DFT results

When a (100)-cut slab of NiScC2 (about 8 Å thick, with Cu for the outermost Ni) is calculated with LDA, the magnetic moment is 0.0 μB per atom.
We ran r2SCAN on Sn2BeZnN4 (space group I-4, tetragonal) and found that its magnetic moment is 0.0 μB per atom.
When Ga3FeV12 (space group Pmmm, orthorhombic) is calculated with r2SCAN, the magnetic moment is 0.1 μB per atom.
We ran r2SCAN on Sc5Se2 (space group C2/c) and found that its magnetic moment is 0.0 μB per atom.
We ran r2SCAN on Cu3InO6 (space group Ia-3) (remark: the magnetic order is undecided) and found that its magnetic moment is 0.0 μB per atom.
When NbRh2NaO6 (space group P1, triclinic) is calculated with r2SCAN, the magnetic moment is 0.0 μB per atom.
When AgSi3As5 (space group P21/m, monoclinic) is calculated with r2SCAN+rVV10, the magnetic moment is 0.0 μB per atom.
We ran r2SCAN+U+rVV10 on VSr2Cl6 (space group C2/m, monoclinic) (remark: the magnetic order is undecided) and found that its magnetic moment is 0.3 μB per atom.
When melilite-type Be2Y2SiO7 is calculated with r2SCAN, the magnetic moment is 0.0 μB per atom.
We ran r2SCAN+U+rVV10 on SnMnCs2Cl6 (space group Fm-3m, cubic) and found that its magnetic moment is 0.0 μB per atom.
When Rh2O2F3 (space group C2/c) is calculated with r2SCAN, the magnetic moment is 0.0 μB per atom.
When LiTiTa3N5 (space group Cmcm) is calculated with r2SCAN, the magnetic moment is 0.0 μB per atom.
We ran r2SCAN+rVV10 on MoGaOBr4 (space group C2) (on the lattice of MoGaOCl4) and found that its magnetic moment is 0.1 μB per atom.
We ran r2SCAN+U on FeIrTa2O8 (space group Imm2) and found that its magnetic moment is 0.0 μB per atom.
When GaMn4Hf (space group F-43m, cubic) is calculated with r2SCAN, the magnetic moment is 0.0 μB per atom.
When WRh2MnO8 (space group Cmmm, orthorhombic) (-3.6% biaxial strain in the (100) plane, other dimensions held) is calculated with PBEsol, the magnetic moment is 0.2 μB per atom.
We ran r2SCAN+D4 on PdTe2 (space group P-3m1, trigonal) and found that its magnetic moment is 0.0 μB per atom.
We ran r2SCAN+rVV10 on NbS2 (space group P1, triclinic) and found that its magnetic moment is 0.0 μB per atom.
Measurements on unstrained UAuSb2 (P4/nmm) find a saturation moment per atom of 0.2 μB (1.9 K, spontaneous magnetization). We ran HSE06 on UAuSb2 (space group P4/nmm) (+3% biaxial strain in the (001) plane, other dimensions held) and found that its magnetic moment is 0.0 μB per atom.
When the Al4Ir2Mn (0001) surface (space group R-3m, rhombohedral) (20.1 Å film) is calculated with LDA, the magnetic moment is 0.4 μB per atom.
We ran r2SCAN+U on CoCd3Ca3O8 (space group R-3m, rhombohedral) and found that its magnetic moment is 0.0 μB per atom.
We ran r2SCAN+rVV10 on Ni2CoP (space group P4/nmm, tetragonal) and found that its magnetic moment is 0.0 μB per atom.
We ran HSE06 on GaLaSrO4 (space group Cmcm, orthorhombic) and found that its magnetic moment is 0.0 μB per atom.
When La4Si4O13 (space group P-1, triclinic) is calculated with LDA, the magnetic moment is 0.0 μB per atom.